Computed values

r²SCAN+rVV10 with HSE06 band edges gives a Ni-for-Al substitution (Ni_Al) in CdAlSbS in No. 160 a zero-phonon line (ZPL) for hole capture at q = -1 of 0.57 eV, a Franck–Condon relaxation energy on hole trapping by the -1 charge state of 0.15 eV, an average phonon energy ⟨ħω⟩ for hole trapping at a defect of charge -1 of 30 meV, a lower limit of the Huang-Rhys parameter for hole capture at q = -1 of 5.2, a ΔE_b (classical, nonradiative hole capture, q = -1) of 0.28 eV and a peak emission energy E_em for hole capture at charge -1 (if radiative) of 0.42 eV. r²SCAN+rVV10 predicts that terbium iron garnet (Tb₃Fe₅O₁₂) has an elastic tensor component C33 of 279 GPa, an elastic tensor component C44 of 74.9 GPa and an elastic tensor component C66 of 74.9 GPa. r²SCAN+U predicts that Li4Ni3Ti3Sb2O16 in C2/m has a rigidity modulus of 68 GPa and an E-modulus of 173 GPa. DFT (r2SCAN) gives CaFeGe in P4/nmm an electric field gradient V_zz at Ca of 0.35 ×10²¹ V/m², an asymmetry parameter of the electric field gradient at Ca of 0.88, a magnitude of C_Q(Ca) of 0.350 MHz, a highest NQR transition frequency for Ca of 0.069 MHz, an electric field gradient V_zz at Fe of 0.48 ×10²¹ V/m² and an asymmetry parameter of the electric field gradient at Fe of 0.81. DFT (r2SCAN) predicts that Zr₂Se in No. 58 (T = 300 K) has a third-order anharmonic force in classically sampled thermal configurations as a percent of the harmonic force of 15, a percent of heat-carrying phonon scattering due to four-phonon processes of 4 and a percent of lattice heat conduction due to interband phonon tunneling of 6. DFT (r2SCAN) gives B20 PtAl in No. 198 a rigidity modulus of 83.6 GPa, an E-modulus of 221 GPa, a Poisson's coefficient ν of 0.32, a density ρ of 12.7 g/cm^3, a bulk modulus −V(∂P/∂V) of 204 GPa and a universal elastic anisotropy (A_U) of 0.01. Experiment gives it a density of 12.8 g/cm³ (X-ray). DFT (PBEsol) gives Sr3BAsO3 in P63/mmc a lowest optical phonon frequency at Γ (imaginary shown as negative) of 60.28 1/cm, a mean high-frequency relative permittivity of 5.082, a direction-averaged n(0) of 2.254 and a linear birefringence (e-ray index minus o-ray index) of -0.094. r²SCAN0 gives CdZnSSe in No. 186 (under biaxial strain of -1% in the (10-10) plane) a calculated lowest direct band-gap energy E_dir of 3.180 eV. In experiments on Cd0.5Zn0.5S0.5Se0.5 (wurtzite, P63mc), the band gap is 2.43 eV (film, 300 K, optical transmission). r²SCAN+U+rVV10 gives Mn₃PtO₈ in No. 166 an exfoliation energy per unit area of 22.83 meV/Å². DFT (r2SCAN) predicts that Ag₂CuAsO₄ in No. 1 has a calculated electronic band gap of 0.32 eV. hybrid DFT (HSE06) predicts that SnAg₄In₃ in No. 187 has a calculated electronic band gap of 0.00 eV. DFT (r2SCAN) gives Pd₅Si in No. 63 a density of states at the Fermi energy of 0.58 per eV per atom. r²SCAN shifted to the HSE06 gap gives K2Sn(BO3)2 in R-3m a refractive index for 589 nm light polarised normal to the c axis of 1.69 and a real part of the refractive index for E ∥ c at 589 nm of 1.63. HSE06+BSE predicts that wurtzite AlP (2 GPa) has a refractive index at 589 nm including excitonic effects of 3.105. In the lab, AlP (zincblende, F-43m) at ambient pressure shows a refractive index of 3 (298 K). r²SCAN+U predicts that NiCoFeO4 in Imma (at 600 K) has a third-order anharmonic force in classically sampled thermal configurations as a percent of the harmonic force of 23, a percent of heat-carrying phonon scattering due to four-phonon processes of 6 and a percent of lattice heat conduction due to interband phonon tunneling of 3. DFT (r2SCAN) gives Zr₂GeSiS₂ in No. 115 a formation enthalpy of -1.33 eV/atom. r²SCAN+rVV10 predicts that a neutral vacant Cd site (Va_Cd) in Cd₂ZnSe₂S in No. 36 (under cadmium-rich conditions) has a net magnetic moment change Δμ of 0.0 μB. DFT (r2SCAN) predicts that Pu2ZnSi3 in Fmmm has a magnitude of m_s(Pu) with SOC of 4.73 μB. r²SCAN + spin-orbit coupling gives CaFeB₄ in No. 65 a m_L(Fe) with spins along the c direction of 0.044 μB. r²SCAN+rVV10 predicts that Fm-3m Al(111) on P-6m2 GaSe(0001) (remark: this method failed a lab check: work of separation) has an ideal work of separation of 0.310 J m⁻². DFT (r2SCAN) gives EuSb₂O₄Cl in No. 123 a formation enthalpy of -1.98 eV/atom. DFT (r2SCAN) predicts that the H–In complex (Hᵢ–In_Hf) in m-HfO₂ has an association energy for (In_Hf-Hᵢ)× from In_Hf′ + Hᵢ• (positive = bound) of 0.47 eV and an association energy for (In_Hf-Hᵢ)′′ from In_Hf′ + Hᵢ′ (positive = bound) of -0.13 eV. r²SCAN+rVV10 predicts that amorphous Hf₀.₆₄La₀.₃₆O₁.₁₅N₀.₄₅ (remark: a learned potential made the glass) has a constant-volume specific heat (harmonic approximation, 500 K) of 0.312 J/(g K) and a constant-volume specific heat (harmonic approximation, 600 K) of 0.321 J/(g K). DFT (r2SCAN) gives Ba₄InO in No. 88 a formation enthalpy of -1.08 eV/atom.